tetragonal TaNiCuSi₂ (I4̄m2, no. 119) was studied in r²SCAN, where its V/N equals 13 Å³/atom.

Within GGA-PBEsol, CsTlTeSe2 (C2/m) is found to have a V/N of 35 Å³/atom.

Within r²SCAN, Cs2NaCmF6 (Fm-3m) is found to have a V/N of 19 Å³/atom.

Within GGA-PBEsol, tetragonal BaSrCaFeO₆ (I4̄m2, no. 119) is found to have a V/N of 13 Å³/atom.

Within MACE-MPA-0 (machine-learned potential), CsCl-type calcium oxide is found to have a V/N of 13 Å³/atom. Measurements on CaO (Fm-3m) find a volume of 13.92 Å³/atom (300 K, diffraction).

Within GGA-PBEsol, cubic Li₃SeH (Pm3̄m, no. 221) is found to have a V/N of 12 Å³/atom.

Ca4Mg4Fe3H22 (P-43m) was studied in r²SCAN, where its V/N equals 9 Å³/atom.

Within GGA-PBEsol, Ag4Ti2S2Te3Se (P1) is found to have a V/N of 24 Å³/atom.

Within GGA-PBEsol, tetragonal TiW₂Mn (P4/nmm, no. 129) (+2.4% biaxial strain in the (001) plane) is found to have a V/N of 15 Å³/atom.

YO(OH) (P21/m) was studied in r²SCAN+rVV10, where its V/N equals 11 Å³/atom.

monoclinic CsPdNpTe₃ (P2₁/m, no. 11) was studied in r²SCAN+rVV10, where its V/N equals 36 Å³/atom.

rhombohedral Ga₂Al₂C₃ (R3̄m, no. 166) was studied in HSE06, where its V/N equals 12 Å³/atom.

monoclinic Pb₂CrO₄(TeO₃) (P2₁/c, no. 14) was studied in r²SCAN, where its V/N equals 16 Å³/atom.

Sr4ZnMg (P4/mmm) was studied in r²SCAN, where its V/N equals 40 Å³/atom.

monoclinic NbSbSe₄ (C2/m, no. 12) was studied in r²SCAN+rVV10, where its V/N equals 25 Å³/atom.

triclinic ordered AuInTe₀.₅Se₁.₅ (P1, no. 1) was studied in GGA-PBEsol, where its V/N equals 27 Å³/atom.

Sc2PdSi2 (C2/m) (+2.4% uniaxial strain along [001]) was studied in PET-OMAD-S (machine-learned potential), where its V/N equals 17 Å³/atom.

rhombohedral Mn₂ScInO₆ (R3, no. 146) was studied in r²SCAN+U, where its V/N equals 11 Å³/atom.

Within r²SCAN, orthorhombic Ti₅Ga (Cmmm, no. 65) is found to have a V/N of 17 Å³/atom.

Within LDA, tetragonal ScAuAg (P4/mmm, no. 123) is found to have a V/N of 17 Å³/atom.

Within r²SCAN, tetragonal Ga₂AlAs₃ (I4̄m2, no. 119) (+2% biaxial strain in the (001) plane) is found to have a V/N of 23 Å³/atom.

orthorhombic La₂Si₃ (Cmcm, no. 63) was studied in r²SCAN, where its V/N equals 23 Å³/atom.

TmRhIn (P-62m) was studied in r²SCAN, where its V/N equals 20 Å³/atom. Experimentally, it has a volume of 20.44 Å³/atom (diffraction).

Within r²SCAN, monoclinic Ba₃MoS₆ (C2/m, no. 12) is found to have a V/N of 28 Å³/atom.